DFT results

When CoTa2 [No. 140] (-2% (110) biaxial strain) is calculated with EAM (force field), the lowest optical phonon at the zone centre (negative if imaginary) is 58.72 cm⁻¹. We ran SG4 on Ag [Fm-3m] and found that its volume is 16.7 Å³/atom. Experiment gives it a volume of 17.05 Å³/atom (293 K, diffraction).